DFT results

Q: What does a Pourbaix diagram (r2SCAN, with tabulated energies of ions and oxides) give for CaMg2Al20 (P4/nmm) (pH: 7)?
A: The Gibbs free energy relative to the stable Pourbaix phases at 0 V and pH 7 is 4.54 eV/atom and the proportion of atoms other than O and H forming aqueous or gaseous species at 0 V and pH 7 is 13 %.